Calculations on K3WF8 (space group Cmc2_1, orthorhombic) with HSE06 hybrid DFT yield a largest absolute integrated magnetization in any W atomic sphere of 0.48 Bohr magnetons.
With HSE06 hybrid DFT, we obtain for Ba3V(BO3)3 (space group R-3, rhombohedral) a largest absolute integrated magnetization in any V atomic sphere of 1.62 Bohr magnetons.
With HSE06 hybrid DFT, we obtain for CsMgPdCl6 (space group C2, monoclinic) a largest absolute integrated magnetization in any Pd atomic sphere of 0.55 Bohr magnetons and a largest absolute integrated magnetization in any Cl atomic sphere of 0.14 Bohr magnetons.
Calculations on BaYCoMnO5 (space group Cm, monoclinic) with HSE06 hybrid DFT yield a largest absolute integrated magnetization in any Mn atomic sphere of 3.49 Bohr magnetons and a largest absolute integrated magnetization in any Co atomic sphere of 2.39 Bohr magnetons.
With HSE06 hybrid DFT, we obtain for V(SO4)2 (space group P1, triclinic) a largest absolute integrated magnetization in any V atomic sphere of 0.82 Bohr magnetons.
Calculations on PbIn2UBr8 (space group P-1) with HSE06 hybrid DFT yield a largest absolute integrated magnetization in any U atomic sphere of 1.94 Bohr magnetons.
Calculations on Ba2AgPtO6 (space group I4/m, tetragonal) with HSE06 hybrid DFT yield a largest absolute integrated magnetization in any Pt atomic sphere of 0.71 Bohr magnetons, a largest absolute integrated magnetization in any Ag atomic sphere of 0.46 Bohr magnetons and a largest absolute integrated magnetization in any O atomic sphere of 0.26 Bohr magnetons.
With HSE06 hybrid DFT, we obtain for Li4MnPdO6 (space group C2, monoclinic) a largest absolute integrated magnetization in any Mn atomic sphere of 2.65 Bohr magnetons.
Calculations on Fe2GeO4 (space group I4_1/a, tetragonal) with HSE06 hybrid DFT yield a largest absolute integrated magnetization in any Fe atomic sphere of 3.48 Bohr magnetons. Measurements on Fe2GeO4 (Fd-3m) find an ordered moment of 4.05 μB (for Fe, 1.8 K, neutron powder diffraction).
Calculations on K2NpO2Cl4 (space group C2/m) with HSE06 hybrid DFT yield a largest absolute integrated magnetization in any Np atomic sphere of 0.81 Bohr magnetons.
Calculations on NaSr2UF8 (space group I4/mmm) with HSE06 hybrid DFT yield a largest absolute integrated magnetization in any U atomic sphere of 2.57 Bohr magnetons.
Calculations on NaZr2F8 (space group C2/m) with HSE06 hybrid DFT yield a largest absolute integrated magnetization in any Zr atomic sphere of 0.24 Bohr magnetons.
With HSE06 hybrid DFT, we obtain for KAgF3 (space group Pnma) a largest absolute integrated magnetization in any Ag atomic sphere of 0.58 Bohr magnetons and a largest absolute integrated magnetization in any F atomic sphere of 0.10 Bohr magnetons. Experiment gives KAgF3 (Pnma) an ordered moment of 0.47 μB (orthorhombic distorted perovskite, for Ag, 2 K, powder neutron diffraction).
With HSE06 hybrid DFT, we obtain for Sr2Mn(BO3)2 (space group R-3m, rhombohedral) a largest absolute integrated magnetization in any Mn atomic sphere of 4.26 Bohr magnetons.
With HSE06 hybrid DFT, we obtain for AgRuO4 (space group P-1) a largest absolute integrated magnetization in any Ru atomic sphere of 0.70 Bohr magnetons and a largest absolute integrated magnetization in any O atomic sphere of 0.23 Bohr magnetons.
Calculations on Cu2TaS4 (space group P-42m, tetragonal) with HSE06 hybrid DFT yield a largest absolute integrated magnetization in any Cu atomic sphere of 0.17 Bohr magnetons and a largest absolute integrated magnetization in any S atomic sphere of 0.13 Bohr magnetons.
Calculations on Cs2UOI5 (space group I4mm, tetragonal) with HSE06 hybrid DFT yield a largest absolute integrated magnetization in any U atomic sphere of 0.79 Bohr magnetons.
Calculations on Cu2MgO4 (space group Imma) with HSE06 hybrid DFT yield a largest absolute integrated magnetization in any Cu atomic sphere of 0.82 Bohr magnetons and a largest absolute integrated magnetization in any O atomic sphere of 0.28 Bohr magnetons.
Calculations on CaCoSi4O10 (space group Ccce, orthorhombic) with HSE06 hybrid DFT yield a largest absolute integrated magnetization in any Co atomic sphere of 2.58 Bohr magnetons.
With HSE06 hybrid DFT, we obtain for Ca2InMoO6 (space group P21/c) a largest absolute integrated magnetization in any Mo atomic sphere of 0.51 Bohr magnetons.
With HSE06 hybrid DFT, we obtain for Bi3TiO7 (space group C222_1, orthorhombic) a largest absolute integrated magnetization in any O atomic sphere of 0.25 Bohr magnetons.
With HSE06 hybrid DFT, we obtain for Na2TlVCl6 (space group P1, triclinic) a largest absolute integrated magnetization in any V atomic sphere of 1.76 Bohr magnetons.
With HSE06 hybrid DFT, we obtain for Cs2CeFe2O6 (space group R-3m, rhombohedral) a largest absolute integrated magnetization in any Fe atomic sphere of 3.61 Bohr magnetons and a largest absolute integrated magnetization in any O atomic sphere of 0.20 Bohr magnetons.
Calculations on MgNi2(PO4)2 (space group C2/c, monoclinic) with HSE06 hybrid DFT yield a largest absolute integrated magnetization in any Ni atomic sphere of 1.73 Bohr magnetons.